DFT results

| Crystal | Symmetry | System | Functional | Remark | Result | experiment |
|---|---|---|---|---|---|---|
| ordered AgIn$_{1.5}$Ga$_{4.5}$ | Immm, No. 71 | - | DFT-r2SCAN | - | L* 93; redness (a*) 0.00; b* (CIELAB color) 0.00; C*$_{ab}$ 0.00 | - |
| ScRhAu | P63/mmc | - | DFT-r2SCAN | - | atomic volume 16.7 Å³ per atom | - |
| cubic BaF$_{2}$(110) grown on tetragonal Ba$_{3}$In$_{2}$O$_{6}$(001) | - | - | r²SCAN+rVV10 | - | work of separation per unit area 0.954 J m-2; smallest cross-interface atomic separation 2.55 angstrom; interface dipole -0.498 eV | - |
| Cr$_{2}$MnRuN | Amm2, No. 38 | - | DFT-r2SCAN | - | chromium electric field gradient (V$_{zz}$) -4.98 ×10²¹ V/m²; (V$_{xx}$ − V$_{yy}$)/V$_{zz}$ at the Cr site 0.12; absolute value of the nuclear quadrupole coupling constant of chromium 18.1 MHz; highest ν$_{NQR}$(Cr) 9.06 MHz; manganese electric field gradient (V$_{zz}$) -3.85 ×10²¹ V/m²; (V$_{xx}$ − V$_{yy}$)/V$_{zz}$ at the Mn site 0.18 | - |
| Ti$_{4}$NbC$_{3}$N$_{2}$ | I4/mmm, No. 139 | (0 0 1) slab | DFT-r2SCAN | - | vacuum work function 2.86 eV | - |
| Fm-3m Rh(100) on P213 FeSi(100) | - | - | r²SCAN+rVV10 with HSE06 band edges | this method failed a lab check: a barrier's change between two metals on one substrate | electron injection barrier 0.793 eV; hole injection barrier 0.663 eV | - |
| perovskite calcium hafnium sulfide | - | - | the RPA on formation and cohesion (on r²SCAN's orbitals) | - | RPA cohesive energy 5.22 eV per atom; RPA-calculated E$_{form}$ -2.00 eV per atom | - |
| La2SiO4Se | Pbcm | - | DFT-r2SCAN | - | square root of the per-axis mean-square displacement (MSD) of La at 0 K 0.035 angstrom; square root of the per-axis mean-square displacement (MSD) of Si at 0 K 0.041 angstrom; square root of the per-axis mean-square displacement (MSD) of O at 0 K 0.056 angstrom; square root of the per-axis mean-square displacement (MSD) of Se at 0 K 0.046 angstrom | - |
| In$_{0.1875}$Al$_{0.8125}$N/Al$_{0.5625}$Ga$_{0.4375}$N heterojunction on GaN(0001) | - | - | HSE06 + spin-orbit coupling | - | CBO (Al$_{0.5625}$Ga$_{0.4375}$N relative to In$_{0.1875}$Al$_{0.8125}$N) 0.374 eV; calculated E$_{g}$(Al$_{0.5625}$Ga$_{0.4375}$N) 4.217 eV | - |
| YPd$_{3}$Cu$_{2}$ | P6/mmm, No. 191 | - | DFT-r2SCAN | - | yttrium electric field gradient (V$_{zz}$) 4.33 ×10²¹ V/m²; (V$_{xx}$ − V$_{yy}$)/V$_{zz}$ at the Y site 0.00; palladium electric field gradient (V$_{zz}$) -10.4 ×10²¹ V/m²; (V$_{xx}$ − V$_{yy}$)/V$_{zz}$ at the Pd site 0.35; absolute value of the nuclear quadrupole coupling constant of palladium 167 MHz; highest ν$_{NQR}$(Pd) 48.8 MHz | - |
| Au$_{3}$Sn$_{2}$ | Fdd2, No. 43 | (0 1 0) slab, 7.0 Å thick film | DFT-PBEsol | - | surface energy 0.66 J m-2 | - |
| monolayer InSe on Cu(110) | - | - | r²SCAN+rVV10 with HSE06 band edges | this method failed a lab check: a barrier's change between two contacts, against spectra | electron injection barrier 0.143 eV; hole injection barrier 2.27 eV | - |
| Ba$_{3}$Dy$_{2}$P$_{4}$S$_{16}$ | Pbcn, No. 60 | - | optB86b-vdW | - | unit-cell parameter a 19.026 angstrom; unit-cell parameter b 10.220 angstrom; c-axis lattice parameter 12.581 angstrom | a = 19.112, b = 10.265, c = 12.602 Å (293 K, diffraction, on the paper's own axes) |
| chromium ditelluride | Pnnm, No. 58 | biaxially strained by +1% in the (001) plane, cell otherwise fixed | DFT-PBEsol | not the ground state | magnetization M 0.00 μB per atom | unstrained CrTe2 (P-3m1): saturation moment per atom 0.5667 μB |
| WZ indium phosphide | - | (11-20) slab, InP-terminated, with InP beneath, from the bulk band edges | DFT-HSE06 | - | VBM depth below vacuum 5.49 eV | InP (F-43m): surface ionisation energy 5.7 eV (photoemission threshold) |
| orthorhombic GeS(100)/rhombohedral Sb$_{2}$Te$_{2}$Se(0001) heterojunction | - | - | r²SCAN+rVV10 with HSE06 band edges | - | VBO (GeS relative to Sb$_{2}$Te$_{2}$Se) -0.298 eV; CBO (GeS relative to Sb$_{2}$Te$_{2}$Se) 1.18 eV | - |
| MoGeAs | C2/m, No. 12 | - | DFT-r2SCAN | metallic, and in good metals electrons carry most of the heat | ratio of bulk to shear moduli (K/G) 1.48; v$_{l}$ 5.99 km/s; transverse elastic wave velocity v$_{t}$ 3.57 km/s; v$_{m}$ 3.95 km/s; θ$_{D}$ 459 K; minimum lattice thermal conductivity 1.1 W/mK | - |
| BaMg$_{2}$S$_{3}$ | P-3m1, No. 164 | - | optB88-vdW | - | calculated E$_{gap}$ 1.80 eV | - |
| CdSc$_{2}$SeTe$_{3}$ | P1, No. 1 | - | DFT-r2SCAN | - | lowest zone-centre optic mode frequency (negative when imaginary) 39.75 cm⁻¹; relative permittivity ε$_{r}$ (electronic contribution, averaged over directions) 6.407; mean long-wavelength refractive index 2.531 | - |
| C$_{12}$H$_{9}$ClN$_{2}$O$_{4}$ | P-1, No. 2 | - | r²SCAN + spin-orbit coupling | - | r2SCAN gap with SOC 2.79 eV | - |
| CoMn$_{2}$O$_{6}$ | C2/m, No. 12 | - | r²SCAN+U+rVV10 | - | Co rms displacement from equilibrium along a, ⟨u_a²⟩^(1/2), at 298 K 0.076 angstrom; rms displacement of Co along the b axis at 298 K 0.051 angstrom; √⟨u_c²⟩ of Co at 298 K 0.080 angstrom; Mn rms displacement from equilibrium along a, ⟨u_a²⟩^(1/2), at 298 K 0.078 angstrom; rms displacement of Mn along the b axis at 298 K 0.052 angstrom; √⟨u_c²⟩ of Mn at 298 K 0.081 angstrom | - |
| Ca$_{2}$LaNi$_{3}$Pt$_{6}$ | R-3m, No. 166 | - | r²SCAN + spin-orbit coupling | - | Pt orbital magnetic moment (spin quantization axis along a) 0.030 μB | - |
| MgRh$_{2}$Si | P4/mmm, No. 123 | - | DFT-r2SCAN | - | Rh–Si nearest-neighbor distance 2.49 angstrom; Mg–Rh nearest-neighbor distance 2.74 angstrom | - |
| Hf4NiRh | F-43m | (311) surface, no spin | DFT-r2SCAN | - | surface energy 2.14 J m-2 | - |